DFT results

According to DFT (PBEsol), orthorhombic Hf2Ti2In (Pmmm, orthorhombic) ((001) biaxial strain, ε = +1%) has a DOS within ~0.2 eV of EF of 1.105 states/eV per atom and an average of the two in-plane principal stresses (tension taken as positive) of 1.500 GPa. At the DFT-LDA level, orthorhombic Nb6MoPd (Cmmm, orthorhombic) shows a DOS within ~0.2 eV of EF of 0.812 states/eV per atom. According to r2SCAN meta-GGA, a tetragonal Nb5Ir4Pd(1 1 0) slab (P4/mmm, tetragonal) (4.0 Å slab) has a DOS within ~0.2 eV of EF of 1.034 states/eV per atom. At the r2SCAN+rVV10 level, trigonal MnSeTe (P3m1, trigonal) shows a DOS within ~0.2 eV of EF of 0.357 states/eV per atom, a mean magnitude of the group velocity on the Fermi surface of 5.230 10⁵ m/s, a spin polarization near EF of 63.34 % and a highest spin magnetic moment among all atomic sites of 3.600 μB. At the HSE06 hybrid DFT level, orthorhombic HfNb3C2N2 (Pmmm, orthorhombic) shows a DOS within ~0.2 eV of EF of 0.327 states/eV per atom. According to r2SCAN meta-GGA, tetragonal LaCoGe (P4/nmm, tetragonal) (remark: doubtful: it relaxed to a cell whose proportions differ from the given one's by over 8%) has a DOS within ~0.2 eV of EF of 0.610 states/eV per atom, a spin polarization near EF of -28.55 %, a highest spin magnetic moment among all atomic sites of 1.466 μB and an orbital magnetic moment of the most magnetic element of 0.065 μB. At the DFT-LDA level, a tetragonal TiV(0 0 1) slab (P4/nmm, tetragonal) (19.3 Å slab) shows a DOS within ~0.2 eV of EF of 1.620 states/eV per atom. At the HSE06+D3(BJ) level, tetragonal Nb2Se (P4/nmm, tetragonal) ((001) biaxial strain, ε = -1%) shows a DOS within ~0.2 eV of EF of 0.422 states/eV per atom, a ΔE vs. the undeformed cell of 4.318 meV/atom and an average of the two in-plane principal stresses (tension taken as positive) of -4.180 GPa. At the PBEsol+SOC level, a tetragonal EuCuOSe(1 0 0) slab (P4/nmm, tetragonal) (3.9 Å slab) shows a DOS within ~0.2 eV of EF of 1.210 states/eV per atom, a highest spin magnetic moment among all atomic sites of 6.179 μB and a largest orbital moment magnitude on any atom of 1.135 μB. According to vdW-DF-cx, CaLaZn (I4mm) has a DOS within ~0.2 eV of EF of 0.789 states/eV per atom, a mean magnitude of the group velocity on the Fermi surface of 3.088 10⁵ m/s, a G_VRH of 24.03 GPa, a polycrystalline Young's modulus (Hill) of 58.88 GPa, a c11 of 61.50 GPa and a c12 of 17.40 GPa. According to DFT (PBEsol), tetragonal Pd3Mg (I4/mmm, tetragonal) (remark: doubtful: the average over energy may be far from the value at the Fermi level itself, and can even change the other way) has a DOS within ~0.2 eV of EF of 0.710 states/eV per atom. At the r2SCAN-L level, trigonal TiAgAl3 (P3m1, trigonal) shows a DOS within ~0.2 eV of EF of 0.626 states/eV per atom. According to v2-sregTM, BaPtBiO6 (P312) (+1% uniaxial strain along [11-20]) has a DOS within ~0.2 eV of EF of 0.870 states/eV per atom. At the DFT (PBEsol) level, orthorhombic B19 titanium nickelide (remark: doubtful: it relaxed to a cell whose proportions differ from the given one's by over 8%) shows a DOS within ~0.2 eV of EF of 1.085 states/eV per atom and a mean magnitude of the group velocity on the Fermi surface of 2.739 10⁵ m/s. At the r2SCAN+rVV10 level, orthorhombic Pd5Hf (Cmmm, orthorhombic) (at the lattice parameters of Pd5Zn) shows a DOS within ~0.2 eV of EF of 0.399 states/eV per atom. Experimentally, TiCo2Al (Fm-3m) has an ordered moment of 0.35 μB (for Co). According to TASK, Heusler TiCo2Al (Fm-3m, cubic) (remark: doubtful) has a DOS within ~0.2 eV of EF of 0.275 states/eV per atom, a mean magnitude of the group velocity on the Fermi surface of 5.036 10⁵ m/s, a spin polarization near EF of 81.43 % and a highest spin magnetic moment among all atomic sites of 0.953 μB.